Simulation summary

Dy2MgSi2 (space group P4/mbm, tetragonal) | PBEsol, at 300 K with vibrations | atomic volume at 300 K with phonon contributions (PBEsol): 21.18 Å³/atom; vs measured: volume = 21.36 Å³/atom (diffraction)
Zr5CSb3 (space group P63/mcm) | PBEsol, at 300 K with vibrations | atomic volume at 300 K with phonon contributions (PBEsol): 19.53 Å³/atom
Li3Tl7 (space group P63mc, hexagonal) | PBEsol, at 300 K with vibrations | atomic volume at 300 K with phonon contributions (PBEsol): 24.83 Å³/atom
Na2TmTl5 (space group P4/mmm) | PBEsol, at 300 K with vibrations | atomic volume at 300 K with phonon contributions (PBEsol): 27.14 Å³/atom
MgB4 (magnesium tetraboride) (space group Pnma, orthorhombic) | PBEsol, at 300 K with vibrations | atomic volume at 300 K with phonon contributions (PBEsol): 8.97 Å³/atom; vs measured: volume = 9.04 Å³/atom (diffraction)
ScZr (space group Pmmn, orthorhombic) | PBEsol, at 300 K with vibrations | atomic volume at 300 K with phonon contributions (PBEsol): 23.04 Å³/atom
NaLaO2 (sodium lanthanum oxide) (space group Fd-3m, cubic) | PBEsol, at 300 K with vibrations | atomic volume at 300 K with phonon contributions (PBEsol): 16.70 Å³/atom